Simulation summary

## RaSnWO₆ (space group Pnma, No. 62)
r²SCAN results
density ρ: 8.12 g/cm3
energy relative to the most stable decomposition products: 104 meV atom⁻¹
atomisation energy per atom: 5.71 eV/atom

## Zr₁₉C₁₈O (space group R-3, No. 148)
r²SCAN results
density ρ: 6.59 g/cm3
energy relative to the most stable decomposition products: -8 meV atom⁻¹
atomisation energy per atom: 7.65 eV/atom
density of states at the Fermi level: 0.15 per eV per atom

## glassy Se-Te-Si (32.3 at.% Te and 15 at.% Si, balance Se)
a learned potential results
density ρ: 4.282 g/cm3
number density (ρN): 29.624 atoms/nm³
mean coordination number: 2.348

## Pd3Sn2S2 (space group I213)
r²SCAN results
density ρ: 7.41 g/cm3

## KMgH3 (space group Pm-3m)
r2SCAN+rVV10 results
density ρ: 1.75 g/cm3
energy relative to the most stable decomposition products: -19 meV atom⁻¹
atomisation energy per atom: 2.33 eV/atom

## Cu₃Au₂ (space group I4/mmm, No. 139)
r2SCAN+rVV10 results
density ρ: 14.16 g/cm3
energy relative to the most stable decomposition products: 18 meV atom⁻¹
atomisation energy per atom: 4.04 eV/atom
density of states at the Fermi level: 0.28 per eV per atom

## NbZn2Ga (space group P4/mmm)
r2SCAN+rVV10 results
density ρ: 8.22 g/cm3
energy relative to the most stable decomposition products: -24 meV atom⁻¹
atomisation energy per atom: 3.62 eV/atom
density of states at the Fermi level: 0.20 per eV per atom

## Ca₄NiCu (space group C2/c, No. 15)
r²SCAN results
density ρ: 2.77 g/cm3

## glassy lanthanum aluminum zirconium oxide (Al/(La+Al+Zr) = 0.2, Zr/(La+Al+Zr) = 0.06)
r2SCAN+rVV10 results
remark: a learned potential made the glass
density ρ: 5.82 g/cm3

## Ba₂Zn₂Be₂Mn₂As₂Te₅ (space group I-4m2, No. 119)
r2SCAN+rVV10 results
density ρ: 5.63 g/cm3
energy relative to the most stable decomposition products: 66 meV atom⁻¹
atomisation energy per atom: 3.57 eV/atom

## ZrCoPdIn (space group F-43m, No. 216)
GGA-PBEsol results
density ρ: 9.46 g/cm3
density of states at the Fermi level: 0.63 per eV per atom

## BaFe₂P₂ (space group I4/mmm, No. 139)
r²SCAN results
density ρ: 5.35 g/cm3
energy relative to the most stable decomposition products: -122 meV atom⁻¹
atomisation energy per atom: 4.44 eV/atom
density of states at the Fermi level: 0.13 per eV per atom

## Ti3Re2Ag (space group P4/mmm)
r²SCAN results
density ρ: 10.91 g/cm3
energy relative to the most stable decomposition products: 15 meV atom⁻¹
atomisation energy per atom: 5.65 eV/atom
density of states at the Fermi level: 0.74 per eV per atom

## RhPd₂ (space group P-3m1, No. 164)
r²SCAN results
density ρ: 12.04 g/cm3
energy relative to the most stable decomposition products: 28 meV atom⁻¹
atomisation energy per atom: 4.52 eV/atom
density of states at the Fermi level: 1.64 per eV per atom

## K₅AgP₂ (space group P6₃/mmc, No. 194)
r²SCAN results
density ρ: 2.32 g/cm3
energy relative to the most stable decomposition products: -3 meV atom⁻¹
atomisation energy per atom: 2.14 eV/atom

## KFe4N4 (space group I4/m)
r²SCAN results
density ρ: 4.91 g/cm3
energy relative to the most stable decomposition products: 10 meV atom⁻¹
atomisation energy per atom: 4.46 eV/atom

## Ti2FeH2 (space group I4/mmm)
r²SCAN results
density ρ: 5.19 g/cm3
energy relative to the most stable decomposition products: 43 meV atom⁻¹
density of states at the Fermi level: 0.28 per eV per atom

## C3N3Cl3 (space group C2/c)
r2SCAN+D4 results
density ρ: 1.99 g/cm3
energy relative to the most stable decomposition products: 102 meV atom⁻¹

## Cs₄Sr₄AsPBi₂ (space group I4mm, No. 107)
r²SCAN results
density ρ: 4.295 g/cm3
mean nearest-neighbour distance: 3.376 Å
a-axis length: 7.909 Å
c: 17.38 Å
average distance from As to its 4 nearest neighbors: 3.171 Å
average distance from P to its 4 nearest neighbors: 3.086 Å

## Y₂ScN₃ (space group Immm, No. 71)
r²SCAN results
density ρ: 5.39 g/cm3
energy relative to the most stable decomposition products: 59 meV atom⁻¹
atomisation energy per atom: 6.41 eV/atom

## K4LaNp3O12 (space group C2/m)
r2SCAN+U results
density ρ: 6.14 g/cm3

## amorphous Si39Ge25S36
r2SCAN+rVV10 results
remark: a learned potential made the glass
density ρ: 2.984 g/cm3
elastic modulus: 60.130 GPa
mean coordination number: 3.260
average bond distance: 2.314 Å
ΔE_form: -0.180 eV/atom

## RuAsSe (space group P21/c)
r²SCAN results
density ρ: 7.99 g/cm3
energy relative to the most stable decomposition products: 59 meV atom⁻¹
atomisation energy per atom: 4.38 eV/atom
experiment: density 8.11 g/cm³ (arsenopyrite type, 298 K, X-ray density)

## ZrSnO4 (space group Pmma)
HSE results
density ρ: 6.113 g/cm3
mean nearest-neighbour distance: 2.073 Å
a-axis length: 6.800 Å
unit-cell parameter b: 3.218 Å
c: 13.60 Å
average distance from Sn to its 6 nearest neighbors: 2.073 Å

## glassy Se-As-Ge (36 at.% As and 11 at.% Ge, balance Se)
r2SCAN+rVV10 results
remark: a learned potential made the glass
density ρ: 4.376 g/cm3
elastic modulus: 16.566 GPa
mean coordination number: 2.590
average bond distance: 2.425 Å
ΔE_form: -0.078 eV/atom

## SrV₇O₁₂ (space group C2/m, No. 12)
r2SCAN+U results
density ρ: 5.06 g/cm3

## MgFeH3 (space group Pm-3m)
r²SCAN results
density ρ: 3.89 g/cm3
energy relative to the most stable decomposition products: 169 meV atom⁻¹
atomisation energy per atom: 2.80 eV/atom
density of states at the Fermi level: 0.08 per eV per atom

## InAl₅As₃P₃ (space group P3m1, No. 156)
r²SCAN results
density ρ: 3.494 g/cm3
mean nearest-neighbour distance: 2.412 Å
a-axis length: 3.987 Å
c: 19.59 Å
mean P-site bond distance (CN = 4): 2.406 Å

## ZrRuAs (space group P-62m, No. 189)
r²SCAN results
density ρ: 9.004 g/cm3
mean nearest-neighbour distance: 2.612 Å
a-axis length: 6.599 Å
c: 3.921 Å
mean As-site bond distance (CN = 9): 2.674 Å
experiment: a = 6.586, c = 3.891 Å

## Co₂Zr₂TaN₅ (space group Pc, No. 7)
r²SCAN results
density ρ: 8.14 g/cm3
atomisation energy per atom: 6.26 eV/atom

## HfCu₂ (space group P6/mmm, No. 191)
r²SCAN results
density ρ: 11.44 g/cm3
energy relative to the most stable decomposition products: 42 meV atom⁻¹
atomisation energy per atom: 4.86 eV/atom
density of states at the Fermi level: 0.41 per eV per atom

## NaLaPt₂O₆ (space group Pmn2₁, No. 31)
r²SCAN results
density ρ: 8.91 g/cm3
energy relative to the most stable decomposition products: 92 meV atom⁻¹